DFT results

## MnOs [Pnma]
PBE results
ρ: 16.10 g cm⁻³
formation energy ΔEcp relative to the most competing phases: 1 meV atom⁻¹
cohesive energy of the solid: 6.17 eV atom⁻¹
density of states at the Fermi energy: 1.01 per eV per atom

## MgWPt6 [Fm-3m]
r2SCAN results
ΔEf: -0.5 eV atom⁻¹

## NiZnSi [F-43m]
r2SCAN results
magnetization M: 0.0 μ_B/atom

## BeZnSeTe [R3m], +2% strain applied along the [0001] axis
MACE-MPA-0 (machine-learned potential) results
energy relative to the unstrained structure: 3.207 meV atom⁻¹
σ_uniaxial (tensile > 0): 2.193 GPa

## Tl2PdBr3F [Amm2]
r²SCAN+rVV10 results
inter-chain binding energy per unit length: 473 meV/Å

## vulcanite CuTe [Pmmn], two-dimensional crystal, 1 layer thick
LDA results
cleavage energy: 0.2 J/m2

## BaSrFe2O6 [R-3m]
r²SCAN+U results
ΔEf: -2.2 eV atom⁻¹

## FeSi [Pm-3m]
r²SCAN, harmonic results
frequency of the lowest-lying optic mode at the Brillouin-zone centre (r²SCAN, imaginary taken as negative): 335 cm⁻¹
highest zone-centre mode frequency from r²SCAN, neglecting LO–TO splitting: 335 cm⁻¹
minimum r2SCAN phonon frequency at cell-doubling zone-boundary points (negative if imaginary): 197 cm⁻¹
r²SCAN minimum phonon frequency (negative if imaginary, otherwise set to 0): 0 cm⁻¹
highest frequency in the r²SCAN phonon dispersion: 514 cm⁻¹
average phonon frequency (r2SCAN): 313 cm⁻¹
experiment: FeSi (cubic B20, P213): highest zone-centre phonon = 454 cm⁻¹ (single crystal, 4 K, far-infrared reflectivity)

## CsZn4As3 [P-43m]
r2SCAN results
ΔEf: -0.2 eV atom⁻¹

## RbGa7 [R-3m]
r2SCAN results
ΔEf: -0.1 eV atom⁻¹

## hcp Sc [P63/mmc]
PBE results
V/N: 25 Å³ per atom
experiment: volume = 24.97 Å³/atom (diffraction)

## β-AgI [P6_3mc], under 1 GPa
PBE results
computed min. direct gap: 1.363 eV
experiment: AgI (P63mc) at ambient pressure: band gap = 2.8 eV

## ThCo2Ni3 [P6/mmm], double counting: fixed, kelvin: 600
PBEsol+DMFT at 600 K with a fixed double counting results
magnetic-ion contribution to the states at the poorer edge of the DMFT gap (0 if there is no gap or a wide band sets it): 0.0 %

## Cs3PO4 [Cm]
PBEsol results
ΔEf: -2.2 eV atom⁻¹
experiment: Cs3PO4 (Pnma): formation enthalpy = -1909 kJ/mol (298 K)

## Pt2ZrAl [Fm-3m]
r2SCAN results
magnetization M: 0.0 μ_B/atom

## Sr2BC2N2(CN) [Cmc2_1]
r2SCAN results
ΔEf: -0.4 eV atom⁻¹